r2SCAN gives Ga₂Mg₂SrN₄ (Cm) a mean vibrational wavenumber of the Sr sublattice of 124 1/cm, a mean vibrational wavenumber of the Mg sublattice of 349 1/cm, a mean vibrational wavenumber of the Ga sublattice of 226 1/cm and a mean vibrational wavenumber of the N sublattice of 495 1/cm.
r²SCAN+U predicts that tetragonal spinel TiMn₂O₄ has a mean vibrational wavenumber of the Mn sublattice of 192 1/cm, a mean vibrational wavenumber of the Ti sublattice of 296 1/cm and a mean vibrational wavenumber of the O sublattice of 416 1/cm.
r²SCAN+U predicts that CoSr₂BaO₅ (I4/mcm) has a mean vibrational wavenumber of the Ba sublattice of 96 1/cm, a mean vibrational wavenumber of the Sr sublattice of 139 1/cm, a mean vibrational wavenumber of the Co sublattice of 307 1/cm and a mean vibrational wavenumber of the O sublattice of 341 1/cm.
r2SCAN gives Ba₂Na₃B₆O₁₂F (P6₃/m) a mean vibrational wavenumber of the Na sublattice of 196 1/cm, a mean vibrational wavenumber of the Ba sublattice of 98 1/cm, a mean vibrational wavenumber of the B sublattice of 906 1/cm, a mean vibrational wavenumber of the O sublattice of 510 1/cm and a mean vibrational wavenumber of the F sublattice of 226 1/cm.
r2SCAN predicts that CdCu₂SiTe₂S₂ (Fmm2) has a mean vibrational wavenumber of the Cu sublattice of 111 1/cm, a mean vibrational wavenumber of the Cd sublattice of 90 1/cm, a mean vibrational wavenumber of the Si sublattice of 342 1/cm, a mean vibrational wavenumber of the Te sublattice of 121 1/cm and a mean vibrational wavenumber of the S sublattice of 249 1/cm.
r²SCAN+rVV10 predicts that HfGeS₄ (Cmc2₁) has a mean vibrational wavenumber of the Hf sublattice of 134 1/cm, a mean vibrational wavenumber of the Ge sublattice of 181 1/cm and a mean vibrational wavenumber of the S sublattice of 260 1/cm.
r2SCAN predicts that sarcopside-type Mg₃P₂O₈ has a mean vibrational wavenumber of the Mg sublattice of 316 1/cm, a mean vibrational wavenumber of the P sublattice of 652 1/cm and a mean vibrational wavenumber of the O sublattice of 530 1/cm.
r2SCAN predicts that Ag2Al2Se3S (C2) has a mean vibrational wavenumber of the Ag sublattice of 70 1/cm, a mean vibrational wavenumber of the Al sublattice of 313 1/cm, a mean vibrational wavenumber of the Se sublattice of 151 1/cm and a mean vibrational wavenumber of the S sublattice of 258 1/cm.
r2SCAN gives CuPt2RhO6 (Cmmm) a mean vibrational wavenumber of the Cu sublattice of 155 1/cm, a mean vibrational wavenumber of the Pt sublattice of 198 1/cm, a mean vibrational wavenumber of the Rh sublattice of 225 1/cm and a mean vibrational wavenumber of the O sublattice of 500 1/cm.
r2SCAN gives AgCaAs (Pnma) a phonon band centre of 132 1/cm, a Debye characteristic temperature from the first moment of the phonon spectrum of 254 K, a widest phononic band gap of 0 1/cm, an energy of zero-point lattice vibrations of 24.6 meV/atom and a c_V(298 K) of 0.323 kJ/(kg K). Experimentally, AgCaAs (P-62m) has a Debye temperature of 278 K (single crystal, calorimetric, low-temperature Cp/T fit with T^3 and T^5 terms).
r2SCAN gives Gd4Ga2O9 (P21/c) a mean vibrational wavenumber of the Gd sublattice of 133 1/cm, a mean vibrational wavenumber of the Ga sublattice of 260 1/cm and a mean vibrational wavenumber of the O sublattice of 412 1/cm.
r2SCAN gives Ti2Ga3 (P4/m) a mean vibrational wavenumber of the Ti sublattice of 230 1/cm and a mean vibrational wavenumber of the Ga sublattice of 161 1/cm.
r2SCAN gives Hf₅Si₄ (P4₁2₁2) a mean vibrational wavenumber of the Hf sublattice of 128 1/cm and a mean vibrational wavenumber of the Si sublattice of 320 1/cm.
r2SCAN predicts that CsLiF2 (C2/c) has a mean vibrational wavenumber of the Cs sublattice of 66 1/cm, a mean vibrational wavenumber of the Li sublattice of 461 1/cm and a mean vibrational wavenumber of the F sublattice of 210 1/cm.
r2SCAN gives NaSm3GeS7 (P63) a mean vibrational wavenumber of the Na sublattice of 234 1/cm, a mean vibrational wavenumber of the Sm sublattice of 102 1/cm, a mean vibrational wavenumber of the Ge sublattice of 214 1/cm and a mean vibrational wavenumber of the S sublattice of 239 1/cm.
r2SCAN gives AlHf₃N (Cmcm) a mean vibrational wavenumber of the Hf sublattice of 131 1/cm, a mean vibrational wavenumber of the Al sublattice of 294 1/cm and a mean vibrational wavenumber of the N sublattice of 489 1/cm.
r2SCAN gives AuCu3-type In₃Sc (Pm-3m) a mean vibrational wavenumber of the Sc sublattice of 159 1/cm and a mean vibrational wavenumber of the In sublattice of 97 1/cm.
r2SCAN gives Cu₃PSe₄ (I-42m) a phonon band centre of 162 1/cm, a Debye characteristic temperature from the first moment of the phonon spectrum of 310 K, a widest phononic band gap of 105 1/cm, an energy of zero-point lattice vibrations of 30.1 meV/atom and a c_V(298 K) of 0.349 kJ/(kg K).
r2SCAN predicts that BaSc₃B₄O₁₂ (R32) has a mean vibrational wavenumber of the Ba sublattice of 103 1/cm, a mean vibrational wavenumber of the Sc sublattice of 236 1/cm, a mean vibrational wavenumber of the B sublattice of 852 1/cm and a mean vibrational wavenumber of the O sublattice of 462 1/cm.
r2SCAN predicts that RhCaBa₃O₆ (R-3c) has a mean vibrational wavenumber of the Ba sublattice of 106 1/cm, a mean vibrational wavenumber of the Ca sublattice of 243 1/cm, a mean vibrational wavenumber of the Rh sublattice of 242 1/cm and a mean vibrational wavenumber of the O sublattice of 351 1/cm.
r2SCAN predicts that Co₃Rb₂S₄ (Ibam) has a mean vibrational wavenumber of the Rb sublattice of 73 1/cm, a mean vibrational wavenumber of the Co sublattice of 170 1/cm and a mean vibrational wavenumber of the S sublattice of 233 1/cm.
r2SCAN gives GaCo₄CuS₈ (F-43m) a mean vibrational wavenumber of the Cu sublattice of 138 1/cm, a mean vibrational wavenumber of the Co sublattice of 261 1/cm, a mean vibrational wavenumber of the Ga sublattice of 186 1/cm and a mean vibrational wavenumber of the S sublattice of 311 1/cm.
r²SCAN+rVV10 predicts that 3R-TaSe2 (R3m) has a mean vibrational wavenumber of the Se sublattice of 178 1/cm.
r²SCAN+rVV10 gives In₃CuSb₂Te₂ (P-4m2) a mean vibrational wavenumber of the Cu sublattice of 114 1/cm, a mean vibrational wavenumber of the In sublattice of 115 1/cm, a mean vibrational wavenumber of the Sb sublattice of 125 1/cm and a mean vibrational wavenumber of the Te sublattice of 111 1/cm.
r2SCAN predicts that chalcopyrite CdSiAs₂ has a mean vibrational wavenumber of the Cd sublattice of 100 1/cm, a mean vibrational wavenumber of the Si sublattice of 332 1/cm and a mean vibrational wavenumber of the As sublattice of 175 1/cm.
r2SCAN predicts that ScK₅O₄ (Pmmn) has a mean vibrational wavenumber of the K sublattice of 136 1/cm, a mean vibrational wavenumber of the Sc sublattice of 307 1/cm and a mean vibrational wavenumber of the O sublattice of 313 1/cm.
r2SCAN gives orthorhombic TiGd₂O₅ a mean vibrational wavenumber of the Gd sublattice of 129 1/cm, a mean vibrational wavenumber of the Ti sublattice of 327 1/cm and a mean vibrational wavenumber of the O sublattice of 404 1/cm.
r2SCAN gives Cr₃C (Pnma) a mean vibrational wavenumber of the Cr sublattice of 257 1/cm and a mean vibrational wavenumber of the C sublattice of 525 1/cm.
r2SCAN gives InCu₂BS₄ (I-4) a mean vibrational wavenumber of the Cu sublattice of 113 1/cm, a mean vibrational wavenumber of the In sublattice of 128 1/cm, a mean vibrational wavenumber of the B sublattice of 544 1/cm and a mean vibrational wavenumber of the S sublattice of 294 1/cm.
r²SCAN+U predicts that Fe₃BO₃F₃ (P6₃/m) has a mean vibrational wavenumber of the Fe sublattice of 207 1/cm, a mean vibrational wavenumber of the B sublattice of 884 1/cm, a mean vibrational wavenumber of the O sublattice of 486 1/cm and a mean vibrational wavenumber of the F sublattice of 291 1/cm.
r2SCAN predicts that InZnPS (R3m) has a mean vibrational wavenumber of the Zn sublattice of 130 1/cm, a mean vibrational wavenumber of the In sublattice of 128 1/cm, a mean vibrational wavenumber of the P sublattice of 314 1/cm and a mean vibrational wavenumber of the S sublattice of 237 1/cm.
r2SCAN gives hexagonal MgB₂ a mean vibrational wavenumber of the Mg sublattice of 282 1/cm and a mean vibrational wavenumber of the B sublattice of 588 1/cm.